First-principles data

With DFT (r2SCAN), we obtain for ReZnF6 [R-3] a length of lattice vector a of 5.080 Å, a lattice constant c of 13.92 Å, a crystal density of 5.853 g/cm³, a nearest-neighbor distance averaged over all atoms of 1.968 Å and a smallest interatomic separation of 1.961 Å.

Calculations on N at the S position (NS) in orthorhombic FeS2 with r2SCAN with HSE06 band edges yield a (0/+) donor level above the valence band of 0.65 eV, a (0/+) donor level below the conduction band of 1.58 eV, a (-/0) acceptor level above the valence band of 1.05 eV and a (-/0) acceptor level below the conduction band of 1.19 eV.

With DFT (r2SCAN), we obtain for Ni3BaSi2 [P63/mmc] a color coordinate L* of 74, a redness (a*) of 2, a b* (CIELAB color) of 10 and a CIE 1976 a,b chroma of 10.

With r2SCAN shifted to the HSE06 gap+SOC, we obtain for LaTlLi2Br6 [R3] a direct absorption onset at α = 1 μm⁻¹ of 4.63 eV, a computed absorption edge offset above E_g of 0.15 eV, a direct absorption onset at α = 10 μm⁻¹ of 5.25 eV, a direct absorption coefficient at 589 nm of 0.00 per μm and an ideal solar cell efficiency for a 0.5 μm thick absorber with direct absorption only of 0.0 %.

With r2SCAN+rVV10, we obtain for cubic ZrO2(111) on an As2Te3(001) substrate an interfacial work of separation of 0.30 J/m2, a shortest interatomic distance across the interface of 2.74 Å and an interface dipole potential of 0.13 eV.

Calculations on AlGa3Zn2O8 [R-3m] with WC yield a hole effective mass (harmonic mean over directions) of 1.841 m₀.

With DFT (r2SCAN), we obtain for Ba6Au3Sb [P21/m] a density of states at the Fermi level with spin-orbit coupling of 0.51 per eV per atom.

With DFT (r2SCAN), we obtain for Ga2Au2Mg2Y [R-3m] a wavelength at the reflectance minimum of 610 nm and a reflectance at the dip of 38 %.

Calculations on stannite-type ZnCu2GeTe4 (-0.5% equibiaxial strain in (110)) with vdW-DF-cx yield an energy relative to the unstrained structure of 0.428 meV/atom and a mean in-plane stress σ_∥ (positive = tensile) of -0.475 GPa.

Calculations on V7HfGd7SiO32 [Fmm2] with hybrid DFT (HSE06) yield a computed E_g (direct) of 3.10 eV, a crystal density of 5.51 g/cm³ and an energy above the convex hull of competing phases of 151 meV/atom.

Calculations on a hole trapped by its own lattice distortion in chalcopyrite GaCuTe2 with r2SCAN+rVV10 (remark: no self-trapped carrier was found) yield a polaron self-trapping energy of 0.00 eV.

With DFT (r2SCAN), we obtain for GaInCu2Pd2Zr2 [P-4m2] an absolute value of eQV_zz/h at the copper nucleus of 3.09 MHz, a highest NQR transition frequency for Cu of 1.61 MHz, an indium electric field gradient (V_zz) of 0.01 ×10²¹ V/m², a gallium electric field gradient (V_zz) of 0.42 ×10²¹ V/m², a η of the EFG at Ga of 0.00 and an absolute value of eQV_zz/h at the gallium nucleus of 1.75 MHz.

Calculations on amorphous B78H22 at 2.230 g/cm³ with r2SCAN+rVV10 (remark: a learned potential made the glass) yield a Young's modulus E of 301.959 GPa, a mean coordination of 6.174, a bond length (mean) of 1.764 Å, an energy of formation of 0.149 eV/atom and a pressure (p) of 13.042 GPa.

Calculations on MgLiPO4 [R3] with hybrid DFT (HSE06) yield a net magnetization of 0.0 Bohr magnetons per atom.

With DFT (r2SCAN), we obtain for Mg2Pd5As2 [P4/mmm] an electronic density of states at the Fermi level N(E_F) of 0.31 per eV per atom.

Calculations on MnBaF6 [R-3m] with the RPA on the spins' coupling (on r2SCAN+U's orbitals) (remark: too small to rank the orders) yield a RPA energy difference ΔE = E(AFM) − E(FM) of 0.0 meV per magnetic atom.

Calculations on Mn2FeV3P6O24 [P1] with hybrid DFT (HSE06) yield a computed E_g (direct) of 1.82 eV.

With r2SCAN+U, we obtain for MnLi2SiO4 [Pc] a √⟨u_a²⟩ of Si at 298 K of 0.073 Å, an rms vibrational amplitude of Si in the b direction at 298 K of 0.069 Å, an rms vibrational amplitude of silicon in the c direction at 298 K of 0.073 Å, a √⟨u_a²⟩ of O at 298 K of 0.089 Å, an rms vibrational amplitude of O in the b direction at 298 K of 0.086 Å and an rms vibrational amplitude of oxygen in the c direction at 298 K of 0.088 Å.

With r2SCAN with HSE06 band edges, we obtain for C at the As position (CAs) in ZnBaAsF [P4/nmm] (defect formation energy minimized over growth conditions) (remark: further charges may be stable) a defect formation energy ΔH_D,q (q = 0, E_F = E_V) of 2.99 eV and a defect formation energy ΔH_D,q (q = -1, E_F = E_V) of 3.46 eV.

With DFT (r2SCAN), we obtain for CuPt4Ni [P4/mmm] an absolute value of eQV_zz/h at the copper nucleus of 5.08 MHz and a highest NQR transition frequency for Cu of 2.54 MHz.

With DFT (r2SCAN), we obtain for MgCeNa2S4 [P2/m] an electron effective mass m* of 31.00 m₀.

Calculations on SnCoZnO4 [Imma] with r2SCAN+U yield an E_hull of 0.0 meV/atom, a crystal density of 6.29 g/cm³ and a formation energy with SOC of -1.695 eV/atom.

Calculations on ZnBeCdMgS4 [I-4] with DFT (r2SCAN) yield a cell volume per atom of 20 Å3/atom.

With OFR2, we obtain for LuAuSi [P63mc] a cell volume per atom of 19 Å3/atom. Measurements on LuAuSi (P-6m2) find a volume of 18.79 Å³/atom (diffraction).

Calculations on V2CrGa [Ama2] with DFT (r2SCAN) yield a G of 84.2 GPa, an elastic modulus of 203 GPa, a Poisson's ratio ν of 0.21, a crystal density of 6.67 g/cm³, a K of 116 GPa and an A_U of 0.07.

With hybrid DFT (HSE06), we obtain for TaMnSrO5 [C2/c] a size of the largest magnetic moment inside any manganese atomic sphere of 3.19 Bohr magnetons.

Calculations on Al2MnCr4 [I4/mmm] (j: 0.2, double counting: fixed, bands: r2scan, kelvin: 600) with r2SCAN+DMFT at 600 K with J = 0.2 eV and a fixed double counting yield a spectral weight on magnetic ions normalised to the total at the poorer edge of the DMFT energy gap, assigned 0 if there is no gap or a broad band sets it of 0.00 %.

With DFT (LDA), we obtain for GaCaH5 [P21] ((001) biaxial strain, ε_∥ = +3%, ε_⊥ = 0) a computed band gap E_g of 1.9 eV.

With SevenNet-0 (machine-learned potential), we obtain for CoTa7 [Pm-3] a lowest zone-center optical phonon frequency (negative if imaginary) of 74.42 1/cm.

Calculations on CoNi3Ra4S8 [Amm2] with DFT (r2SCAN) yield a net magnetization of 0.0 Bohr magnetons per atom.

With r2SCAN+rVV10, we obtain for La2NF2 [P-3m1] an Im ε_inter at ħω = 0.5 eV of 0.78, an Im ε_inter at ħω = 0.75 eV of 1.9, an Im ε_inter at ħω = 1 eV of 2.7, an Im ε_inter at ħω = 1.25 eV of 2.4, an Im ε_inter at ħω = 1.5 eV of 2.4 and an Im ε_inter at ħω = 2 eV of 1.9.

With r2SCAN+rVV10, we obtain for a random alloy of InP0.244Sb0.756 [F-43m] a cell volume per atom of 32 Å3/atom.